Simulation summary

Calculations on CaRhIr (space group Imma) with DFT-r2SCAN yield a formation energy from the elements of -0.5 eV atom⁻¹.

With DFT-r2SCAN, we obtain for IrAuSn4 (space group P4/mmm) a density of states at the Fermi level of 0.35 per eV per atom.

Calculations on TiMnAl2 (space group P4/mmm) with DFT-r2SCAN (remark: the magnetic order is undecided) yield a magnetic moment per atom of 0.8 Bohr magnetons per atom.

Calculations on ordered Zr0.5Ti0.5Co (space group P4_2/mmc) with DFT-r2SCAN yield an average volume per atom of 15 A^3/atom.

With DFT-r2SCAN, we obtain for Ta (space group Im-3m) a plasma frequency ωp of 8.9 eV, a Fermi-surface rms of the electron group velocity of 0.67 ×10⁶ m/s, a density of states at the Fermi level for both spins of 1.22 per eV per atom, an EPC constant λ of 1.02, a transport electron-phonon coupling constant of 0.98 and an energy below which phonons contribute 50% of the transport coupling constant λtr of 13 meV. As measured, it has a plasma energy of 6.2 eV and an electron–phonon coupling constant of 0.67 (by McMillan's formula, inverted McMillan formula from Tc and the Debye temperature).

Calculations on MnPtZnGa (space group I-4m2) with DFT-r2SCAN yield a resistivity × MFP, worst axis of 27.3 ×10⁻¹⁶ Ω m².

Calculations on Ga2V3O8 (space group C2/c) with r2SCAN+U (remark: without LO-TO splitting) yield a top zone-centre optical mode of 754 cm-1.

Calculations on MgTi5Zn6 (space group Immm) with DFT-r2SCAN yield a magnetic moment per atom of 0.0 Bohr magnetons per atom.

With DFT-r2SCAN, we obtain for Sr3Ca3Ru4O14 (space group P1) a transport spin polarization Pt of -100 %.

Calculations on HfMo2CN2 (space group I4mm) with DFT-r2SCAN yield a ρλ figure of merit for c-axis transport of 137.4 10⁻¹⁶ Ω m².

With DFT-r2SCAN, we obtain for FeRhPt2 (space group P4/mmm) an absorptive part of the interband relative permittivity at 3 eV of 16 and an absorptive part of the interband relative permittivity at 5 eV of 5.8.

With r2SCAN+rVV10, we obtain for SrPb2(BO3)2 (space group P-3) a mean Bader atomic volume of strontium of 16.9 Å3, a mean Bader atomic volume of lead of 29.4 Å3, a mean Bader atomic volume of boron of 1.7 Å3 and a mean Bader atomic volume of oxygen of 17.1 Å3.

Calculations on Ga2Cr4O9 (space group P-3c1) with DFT-HSE06 yield a calculated Eg of 4.3 eV.

With DFT-r2SCAN, we obtain for Ag3Au2Ge (space group Imma) an average volume per atom of 18 A^3/atom.

Calculations on TiZn2Al5 (space group C2/m) with DFT-r2SCAN yield a C46 of -37.2 GPa.

Calculations on ScGa2AlN4 (space group R-3m) (on the lattice of ScIn2AlN4) with DFT-r2SCAN yield an average nearest-neighbor distance of 2.223 Å and an average of the 6 shortest interatomic distances from the Ga site of 2.244 Å.

With DFT-r2SCAN, we obtain for TiV4Cr (space group F-43m) (remark: doubtful: a missing or small moment may come from starting with too little spin, or none) an average volume per atom of 14 A^3/atom.

Calculations on InVF6 (space group R-3) with r2SCAN+U yield a magnetic moment at the V site of 1.55 μB.

Calculations on Y3RuGe3 (space group C2/m) with DFT-r2SCAN yield a Re εr at 633 nm wavelength of 7.0 and an imaginary part of the dielectric function at 633 nm of 12.

With DFT-PBEsol, we obtain for LiKAl2S4 (space group I-4) a CBM effective mass of 0.35 m_e.

Calculations on Na3Tl3MgI8 (space group R-3m) with r2SCAN+rVV10 yield a number of 6s electrons per thallium atom in filled states of 2.0, an occupied Tl 6s band center relative to the valence band maximum of -4.17 eV, a number of 6p electrons per thallium atom in filled states of 0.9, a number of 5p electrons per iodine atom in filled states of 5.5 and an occupied I 5p band center relative to the valence band maximum of -1.75 eV.

Calculations on Pb(PF6)2 (space group P-4m2) with r2SCAN+rVV10 yield a first-neighbor distance r(P–F) of 1.55 Å and a first-neighbor distance r(Pb–F) of 2.67 Å.

Calculations on BaCo4N2 (space group Cmmm) with DFT-r2SCAN yield a mass density of 7.63 g/cm3, a decomposition energy ΔEd (compound minus competing phases) of 199 meV per atom, a cohesive energy (E_coh) of 4.45 eV atom⁻¹ and a density of states at the Fermi energy of 0.56 per eV per atom.

With PBE0, we obtain for monoclinic WO3 (space group P21/c) (on the r2SCAN structure) a calculated Eg of 3.7 eV. Experimentally, WO3 (P21/c) has a band gap of 2.7 eV.